First-principles data

formula & symmetry & case & measured & functional & remark & result \\
\hline
HfGe2O6 & C2/c & - & - & DFT (r2SCAN) & - & net magnetization 0.00 μ_B/atom \\
C28H22Cd3O20P4 & P-1 & - & - & r2SCAN+rVV10 & - & E above hull 165 meV/atom; atomisation energy per atom 5.18 eV/atom; ρ$_{calc}$ 2.37 g/cc \\
IrNi & R$\bar{3}$m & Au substituting for Ni, substitution level 1/16 & - & PET-OMat-S (machine-learned potential) & - & ΔE$_{sub}$ 0.83 eV \\
Sc$_{6}$MnGa$_{5}$ & Immm & - & - & DFT (r2SCAN) & metallic, and in good metals electrons carry most of the heat & B/G ratio 2.35; v$_{l}$ 5.01 km/s; speed of sound (transverse waves) 2.61 km/s; average acoustic velocity 2.92 km/s; Θ$_{D}$ 327 K; minimum phonon thermal conductivity 0.81 W/m-K \\
Co$_{7}$Cu & R$\bar{3}$m & - & - & TM & - & N(E) within ~0.4 eV of E$_{F}$ 0.937 states/eV per atom; spin polarisation of the electronic states near the Fermi level -68.04 %; largest atomic spin magnetic moment 1.765 μ_B \\
rhombohedral Cr2Se3 & R-3 & - & volume = 19.49 Å³/atom (diffraction) & DFT (r2SCAN) & - & mean atomic volume 20.5 Å^3/atom \\
Rb3InS3 & C2/m & - & - & r2SCAN+rVV10 & - & hole mass along an axis tilted 9° from [101] 3.7 m_0; hole effective mass along [010] 8.3 m_0; hole mass along an axis tilted 16° from [10$\bar{1}$] 21 m_0 \\
Ag$_{2}$HgSnSe$_{3}$S & Cm & electron carriers & - & HSE06 with spin–orbit coupling & - & Seebeck coefficient α for a doping density of 1e+18/cm³ at 600 K -286 μV K⁻¹; Seebeck coefficient α for a doping density of 1e+19/cm³ at 600 K -123 μV K⁻¹ \\
Ta$_{6}$Si$_{5}$ & Ibam & - & - & DFT (r2SCAN) & - & orbital-resolved DOS at E$_{F}$ for Ta 5d (eV⁻¹ per Ta atom) 0.66; orbital-resolved DOS at E$_{F}$ for Si 3p (eV⁻¹ per Si atom) 0.099 \\
lead-tin yellow type I (Pb$_{2}$SnO$_{4}$) & P4$_{2}$/mbc & - & - & DFT (r2SCAN) & - & wavenumber ν̃ of the most intense IR line 411 1/cm; integrated intensity of the strongest infrared absorption band 1517 km/mol; total infrared absorption intensity 5464 km/mol; frequency of the highest polar LO mode 602 1/cm \\
amorphous Si19Ge10Se54Te17 & - & - & - & DFT (r2SCAN) & a learned potential made the glass & static dielectric constant ε$_{0}$ 8.292 \\
ordered In$_{0.75}$Ga$_{0.25}$As & P$\bar{4}$m2 & +1.5% biaxial strain parallel to (110) & - & AM05 & without LO-TO splitting & maximum zone-center phonon frequency (no LO-TO splitting) 236 1/cm \\
K2HgO2 & I4/mmm & - & - & DFT (r2SCAN) & - & electron Fröhlich parameter α$_{e}$ 3.70; electron-polaron binding energy E$_{b}$ 137 meV; polaron effective mass m*$_{p}$ (electron) 3.1 m_0; Fröhlich polaron coupling constant for holes 6.92; ⟨ħω_LO⟩ 34 meV \\
TaIrZn & Cmcm & - & - & DFT (r2SCAN) & - & bare conduction-electron plasma energy E$_{p}$ 4.36 eV; smallest principal Drude plasma energy ħω_p 4.09 eV; lowest plasmon energy 18.04 eV; solar absorptance of an opaque sample 48 %; VLT (10 nm film) 25 %; bandwidth of hyperbolic dispersion 0.00 eV \\
Rb2PdI6 & I4/m & neutral I-on-Pd antisite, 36-atom cell & - & DFT (r2SCAN) & doubtful: the moment doesn't fit the electron count, so bands are partly filled on this k-mesh & total magnetic moment per cell 0.505 μ_B; largest atomic spin magnetic moment 0.134 μ_B \\
ErZnSn$_{2}$ & P4/nmm & - & - & DFT (r2SCAN) & - & formation energy -0.45 eV/atom \\
SrAl$_{2}$O(BO$_{3}$)$_{2}$ & R$\bar{3}$c & - & - & DFT (r2SCAN) & - & shear modulus 33.9 GPa; Young's modulus E 91.7 GPa; Poisson's ratio (μ) 0.35; ρ$_{calc}$ 2.73 g/cc; bulk modulus (K) 103 GPa; universal anisotropic index 2.9 \\
SrSb$_{2}$F$_{12}$ & C2 & - & - & r2SCAN+rVV10 & has imaginary modes; without LO-TO splitting & maximum zone-center phonon frequency (no LO-TO splitting) 703 1/cm \\
Ca2SiGeO6 & Fm-3m & on the lattice of Sr2SiGeO6 & - & DFT (r2SCAN) & - & frequency of the lowest Γ-point optical mode (negative values denote imaginary frequencies) -167.2 1/cm; average ε$_{∞}$ 3.830; static refractive index n(0) averaged over directions 1.957; linear birefringence (e-ray index minus o-ray index) 0.000 \\
Sr$_{3}$Al$_{2}$N$_{4}$ & Pnna & - & - & DFT (r2SCAN) & - & B/G ratio 1.90; v$_{l}$ 6.03 km/s; speed of sound (transverse waves) 3.35 km/s; average acoustic velocity 3.74 km/s; Θ$_{D}$ 444 K; minimum phonon thermal conductivity 1.1 W/m-K \\
EuScSi$_{2}$O$_{7}$ & C2 & - & - & DFT (r2SCAN) & - & onset of opposite-spin states below the top of the valence band 0.40 eV; absolute difference between majority- and minority-spin CBM energies 3.85 eV \\
Mg$_{3}$HfZr$_{2}$N$_{6}$ & C2/m & - & - & DFT (r2SCAN) & - & slope of E$_{g}$ versus pressure -8.3 meV/GPa; calculated V(dE_g/dV) 1.58 eV; calculated change in the smallest direct energy gap per unit volumetric strain 1.97 eV; bulk modulus (K) 191 GPa \\
Ca2AgZnN & P21/m & - & - & DFT (r2SCAN) & - & silver electric field gradient (V$_{zz}$) 11.3 ×10²¹ V/m²; electric field gradient asymmetry η at the silver nucleus 0.35; zinc electric field gradient (V$_{zz}$) -9.53 ×10²¹ V/m²; electric field gradient asymmetry η at the zinc nucleus 0.15; Zn quadrupolar coupling constant C$_{Q}$ (absolute value) 28.1 MHz; maximum zinc nuclear quadrupole resonance (NQR) frequency 8.40 MHz \\
SrWN3 & P21/c & temperature: 300, grain: 20 & - & r2SCAN+rVV10 & - & r2SCAN-BTE phonon thermal conductivity at 300 K, maximised over all directions 5.00 W/m-K; isotropic average of the lattice thermal conductivity tensor at 300 K without isotopic disorder (phonon Boltzmann equation, r2SCAN meta-GGA) 4.09 W/m-K; proportion of heat-carrying phonon scattering due to four-phonon interactions in an r2SCAN BTE calculation at 300 K 6.8 %; cutoff MFP giving half of the total lattice thermal conductivity at 300 K by the BTE with the r2SCAN meta-GGA 19.7 nm; r2SCAN phonon thermal conductivity in the a direction at 300 K from Boltzmann transport theory 3.98 W/m-K; lattice thermal conductivity along the b axis at 300 K (BTE, r2SCAN) 3.36 W/m-K \\
V5O12 & Pmmn & - & - & DFT (r2SCAN) & - & formation energy -2.46 eV/atom \\
antifluorite Ir$_{2}$P & - & - & - & DFT (r2SCAN) & - & phonon energy at which the cumulative resistivity at 77 K reaches 50% of its total 12 meV \\
Ba$_{3}$In$_{2}$Al$_{2}$ & C2/m & - & - & DFT (r2SCAN) & - & free-carrier plasma frequency 2.33 eV; root-mean-square Fermi velocity 3.80 ×10⁵ m/s; ρ$_{0}$ × λ 36.6 ×10⁻¹⁶ Ω m²; lowest plasma frequency ω$_{p}$ 1.06 eV; Drude plasma energy (maximum over directions) 3.49 eV; resistivity × MFP along the best axis 17.2 ×10⁻¹⁶ Ω m² \\
ZrCuAl & Imm2 & - & - & DFT (r2SCAN) & - & reflectivity (450 nm) 42 %; reflectivity (550 nm) 47 %; reflectivity (633 nm) 48 %; reflectivity (650 nm) 49 % \\
CrMnNi4Sn2 & R-3m & - & - & DFT (r2SCAN) & - & mean atomic volume 13.7 Å^3/atom \\
HfSnSe$_{3}$ & Pnma & - & - & DFT (r2SCAN) & - & mean atomic volume 28.1 Å^3/atom \\
CsMnAs & P4/nmm & - & - & r2SCAN+rVV10 & - & mean atomic volume 28.2 Å^3/atom \\
Pb$_{3}$Ga$_{2}$O$_{6}$ & I4/mmm & - & - & hybrid DFT (HSE06) & - & frequency of the lowest Γ-point optical mode (negative values denote imaginary frequencies) -97.75 1/cm \\